{"compound": "NiP4O11", "space_group": "P21/c", "method": "r2SCAN+U", "mean atomic volume [A^3/atom]": 13.0, "observed": "volume 12.85 Å³/atom (299 K, diffraction)"}
{"compound": "AlB2InN4", "space_group": "Pm, #6", "system": "uniaxial strain ∥ [001]: -2.25%", "method": "PET-MAD-S 1.6 (machine-learned potential)", "mean atomic volume [A^3/atom]": 8.9}
{"compound": "Sc2TiCo3", "space_group": "P2/m", "method": "DFT-PBEsol", "mean atomic volume [A^3/atom]": 13.9}
{"compound": "Ca3Sc2S5", "space_group": "R-3m", "method": "r2SCAN+rVV10", "mean atomic volume [A^3/atom]": 20.4}
{"compound": "Ag3SnTe4", "space_group": "I-42m, #121", "method": "r2SCAN+rVV10", "mean atomic volume [A^3/atom]": 32.1}
{"compound": "LiScSe2", "space_group": "P-3m1, #164", "method": "rSCAN", "mean atomic volume [A^3/atom]": 20.6}
{"compound": "Bi2EuK3S6", "space_group": "C2/m, #12", "method": "DFT-HSE06", "mean atomic volume [A^3/atom]": 27.2}
{"compound": "CuGaMgPt", "space_group": "F-43m, #216", "method": "DFT-r2SCAN", "mean atomic volume [A^3/atom]": 14.5}
{"compound": "LaCrCl2F4", "space_group": "I4/mmm", "system": "spins ferromagnetic", "method": "BLYP", "mean atomic volume [A^3/atom]": 24.0}
{"compound": "Ge2Pb5Si4Sn", "space_group": "Cm, #8", "method": "DFT-r2SCAN", "mean atomic volume [A^3/atom]": 29.8}
{"compound": "Al6NbW2", "space_group": "C222, #21", "system": "external pressure of 6 GPa", "method": "DFT-r2SCAN", "mean atomic volume [A^3/atom]": 15.1}
{"compound": "Y3Ag3Al8", "space_group": "Immm", "method": "DFT-r2SCAN", "mean atomic volume [A^3/atom]": 19.3}
{"compound": "AuNaO8S2", "space_group": "P2_1/c, #14", "method": "DFT-r2SCAN", "mean atomic volume [A^3/atom]": 13.7, "observed": "volume 13.67 Å³/atom (diffraction)"}
{"compound": "Br6CsMo", "space_group": "R-3m, #166", "method": "DFT-HSE06", "mean atomic volume [A^3/atom]": 38.3}
{"compound": "Ge2Ir3Mg2", "space_group": "R-3m, #166", "method": "DFT-r2SCAN", "mean atomic volume [A^3/atom]": 15.8}
{"compound": "ThMn12-type Be12Ti", "method": "AM05", "mean atomic volume [A^3/atom]": 8.5}
{"compound": "CaO6SnTi2", "space_group": "Amm2, #38", "method": "r2SCANh", "mean atomic volume [A^3/atom]": 12.8}
{"compound": "F4Fr5H", "space_group": "I4/m, #87", "method": "r2SCAN+rVV10", "mean atomic volume [A^3/atom]": 28.9}
{"compound": "FeGe2", "space_group": "I4/mcm", "method": "vdW-DF-cx", "mean atomic volume [A^3/atom]": 13.9}
{"compound": "Ta0.75Au0.25", "space_group": "Im-3m", "system": "random alloy", "method": "DFT-r2SCAN", "mean atomic volume [A^3/atom]": 17.7}
{"compound": "AgF6GaSn", "space_group": "P3, #143", "system": "(0001)-plane biaxial strain: -1.5%", "method": "SevenNet-l3i5 (machine-learned potential)", "mean atomic volume [A^3/atom]": 14.9}
{"compound": "4H-SZn", "method": "DFT-r2SCAN", "mean atomic volume [A^3/atom]": 19.6, "observed": "volume 19.81 Å³/atom (4-layer polytype, diffraction)"}
{"compound": "KPd2Pb", "space_group": "P63/mmc", "method": "DFT-r2SCAN", "mean atomic volume [A^3/atom]": 27.9}
{"compound": "V", "space_group": "Im-3m", "method": "DFT-r2SCAN", "mean atomic volume [A^3/atom]": 13.3, "observed": "volume 13.85 Å³/atom (diffraction)"}